First-principles data

| formula | space group | system | observed | functional | volume [Å³/atom] |
|---|---|---|---|---|---|
| sodium trithiophosphate | Cmc2$_{1}$ | - | volume = 20.36 Å³/atom (diffraction) | r²SCAN | 21 |
| sudburyite (palladium antimonide) | P6$_{3}$/mmc | - | volume = 20.10 Å³/atom (diffraction) | LDA | 20 |
| zincblende cadmium sulfide | - | -1.2% (001) biaxial strain | unstrained CdS (F-43m): volume = 24.81 Å³/atom (diffraction) | revTPSS | 26 |
| K$_{7}$Mn$_{2}$O$_{6}$I$_{3}$ | Cm | - | - | r²SCAN | 30 |
| lithium oxychloride | Pm$\bar{3}$m | - | - | r²SCAN | 11 |
| wurtzite cadmium telluride | P6$_{3}$mc | under 1.5 GPa pressure | CdTe (F-43m) at ambient pressure: volume = 34.01 Å³/atom (diffraction) | Stillinger-Weber (force field) | 33 |
| CsCu$_{12}$Se$_{12}$ | Fmmm | - | - | r²SCAN+rVV10 | 23 |
| Heusler Ni$_{2}$TiSn | - | - | volume = 14.11 Å³/atom (diffraction) | r²SCAN | 14 |